{"compound": "Pb4Fe3O8F", "space_group": "P4/mmm", "system": "at 3 GPa", "method": "BEEF-vdW", "magnetization M [μB per atom]": 0.72}
{"compound": "NaGe3P3", "space_group": "Pmc21", "method": "r2SCAN + spin-orbit coupling", "Seebeck coefficient S (undoped, DOS scattering, 900 K) [μV K⁻¹]": -738}
{"compound": "GaMgTe3", "space_group": "P2_1/m", "method": "r2SCAN+rVV10", "volume [Å3/atom]": 31.6}
{"compound": "beta-Si3N4", "system": "C–Ti defect pair (CN–TiSi)", "method": "PBE0", "binding energy E_b for (C_N–Ti_Si)[+] from C_N[+] + Ti_Si[0] (positive means attraction) [eV]": -0.27, "binding energy E_b for (C_N–Ti_Si)[0] from C_N[0] + Ti_Si[0] (positive means attraction) [eV]": -0.39, "binding energy E_b for (C_N–Ti_Si)[−] from C_N[−] + Ti_Si[0] (positive means attraction) [eV]": 0.05, "binding energy E_b for (C_N–Ti_Si)[2−] from C_N[−] + Ti_Si[−] (positive means attraction) [eV]": -1.18}
{"compound": "PuTlLiCl6", "space_group": "P-31c", "method": "r2SCAN+U", "valence band edge splitting ΔE_v between spin channels [eV]": 0.02, "fully spin-polarised energy range at the bottom of the conduction band [eV]": 1.09}
{"compound": "orthorhombic Ge2ON2(110) deposited on orthorhombic Ag2O3(010)", "method": "r2SCAN+rVV10 with HSE06 band edges", "barrier height for holes going from Ge2ON2 to Ag2O3 [eV]": -0.83, "barrier height for electrons going from Ag2O3 to Ge2ON2 [eV]": 1.93}
{"compound": "CdBaO2", "space_group": "P4/nmm", "method": "r2SCAN", "volume [Å3/atom]": 17.9, "measured": "CdBaO2 (Pnma): volume 16.86 Å³/atom (diffraction)"}
{"compound": "Sr2MgBi2", "space_group": "Cmc21", "method": "r2SCAN and r2SCAN+rVV10", "remark": "signs depend on the cell's orientation", "Pockels tensor component r23 [pm/V]": 2.03, "Pockels tensor component r42 [pm/V]": 1.17, "Pockels tensor component r33 [pm/V]": 0.66, "Pockels tensor component r13 [pm/V]": 0.60, "Pockels tensor component r51 [pm/V]": -0.25}
{"compound": "GaPt2Sc", "space_group": "P6_3/mmc", "method": "r2SCAN", "EFG tensor eigenvalue V_zz for Sc [×10²¹ V/m²]": -1.76, "quadrupole asymmetry parameter for scandium": 0.00, "Sc quadrupolar coupling constant C_Q (absolute value) [MHz]": 9.38, "highest nuclear quadrupole resonance frequency of scandium [MHz]": 2.01, "EFG tensor eigenvalue V_zz for Ga [×10²¹ V/m²]": 9.10, "quadrupole asymmetry parameter for gallium": 0.00}
{"compound": "Zn2Rb2Te2S", "space_group": "C2/m", "method": "r2SCAN+rVV10", "volume [Å3/atom]": 30.8}
{"compound": "ZnScCrS4", "space_group": "Imma", "method": "r2SCAN", "magnetization M [μB per atom]": 0.00}
{"compound": "AgHfSc4", "space_group": "P4/mmm", "method": "PBEsol", "intrinsic resistivity at 300 K [uOhm cm]": 91.7}
{"compound": "Pt2MgSc2Y", "space_group": "P-3m1", "method": "r2SCAN", "unscreened free-carrier plasma energy ħω_p [eV]": 3.39, "minimum principal-axis bare plasma energy ħω_p,min [eV]": 3.09, "position of the lowest plasmon resonance [eV]": 12.28, "localized surface plasmon resonance quality factor −ε_1/ε_2 at 633 nm": 0.29, "percentage of solar radiation absorbed by an opaque slab [%]": 44, "daylight transmittance of a 10 nm film [%]": 36}
{"compound": "pyrite PtN2", "system": "substitutional O impurity at the N site (ON)", "method": "r2SCAN with HSE06 band edges", "trap level E_t − E_v (+/0) [eV]": 1.50, "trap depth E_c − E_t (+/0) [eV]": 0.95, "trap level E_t − E_v (0/−) [eV]": 2.44, "trap depth E_c − E_t (0/−) [eV]": 0.01}
{"compound": "Cu2ZrCa", "space_group": "P4/mmm", "method": "LDA (VWN)", "electronic DOS in a window of about ±0.2 eV centered on the Fermi energy [states/eV per atom]": 0.948}
{"compound": "KVO2(SO4)·H2O", "space_group": "P2_12_12_1", "method": "r2SCAN", "B/G": 1.71, "v_l [km s⁻¹]": 4.57, "speed of sound (transverse waves) [km s⁻¹]": 2.62, "mean sound velocity v_m [km s⁻¹]": 2.91, "Θ_D [K]": 379, "amorphous limit of the lattice thermal conductivity [W/mK]": 1.0}